Computed values

| crystal | space group | system | theory | remark | result | measured |
|---|---|---|---|---|---|---|
| CdTe | - | pressure: 2 GPa | PET-MAD-S 1.6 (machine-learned potential) | - | atomic volume 33.6 Å³ per atom | CdTe (F-43m) at ambient pressure: volume = 34.01 Å³/atom (diffraction) |
| D022 NbNi3 | - | - | PET-OMAD-S (machine-learned potential) | - | second-order elastic constant C44 122.5 GPa; polycrystalline Poisson's ratio ν (Hill average) 0.298; longitudinal sound speed in the polycrystalline material 6.047 km s⁻¹; transverse acoustic velocity v_T in polycrystalline form 3.243 km s⁻¹; Debye temperature derived from elastic moduli 472.1 K | - |
| hexagonal NaPd2S3 | P63mc, No. 186 | - | r2SCAN+rVV10 | - | magnetic moment 0.00 μB/atom | - |
| cubic N4ScZr3 | Pm-3m, No. 221 | - | MS2 | doubtful | electronic density of states near the Fermi level (within about 0.4 eV) 0.268 states/eV per atom | - |
| monoclinic AgIn2LiPo4 | Pc, No. 7 | - | r2SCAN+rVV10 | - | magnetic moment 0.00 μB/atom | - |
| tetragonal AlGaN2 | P4/mmm, No. 123 | - | DFT (LDA) | - | softest optical mode frequency at q = 0 (negative if unstable) 238.7 cm⁻¹ | - |
| rhombohedral AlInP2 | R3m, No. 160 | fixed GaAlP2 cell | DFT-PBEsol | - | static dielectric constant κ 11.1 | - |
| hexagonal AsBO3Sr3 | P63/mmc, No. 194 | - | DFT-r2SCAN | - | ΔH_f -2.60 eV per atom | - |
| hcp Y | P63/mmc | +0.5% biaxial strain in the (0001) plane | DFT-r2SCAN | - | electronic density of states near the Fermi level (within about 0.2 eV) 1.853 states/eV per atom; ⟨v_F⟩ 2.832 10⁵ m/s; free-carrier plasma energy averaged over all directions 3.892 eV; in-plane Drude plasma frequency 3.181 eV; Drude plasma frequency for light polarized along c 5.019 eV; ρ × λ (directional average) 10.95 10⁻¹⁶ Ω m² | - |
| orthorhombic InRbS4Si | I222, No. 23 | - | r2SCAN+rVV10 | - | D_calc 3.00 g/cm^3; cohesive energy 3.96 eV per atom | - |
| La2CoPtO6 | P21/c | - | r2SCAN+U | - | largest local moment 2.56 Bohr magnetons; magnetization 0.00 T; E(lowest non-FM order) − E(FM) -2.7 meV per magnetic atom | ordered moment = 2.8 μB (monoclinic double perovskite, for Co, 12 K, neutron powder diffraction) |
| SnCl3 | R-3 | - | DFT-HSE06 | - | calculated band-gap energy 2.73 eV | - |